{"compound": "tolbachite (CuCl2)", "method": "SCAN", "spin moment of Cu [μB]": 0.59, "lab value": "ordered moment = 0.5 μB (monoclinic layered, for Cu, 2 K, neutron powder diffraction)"}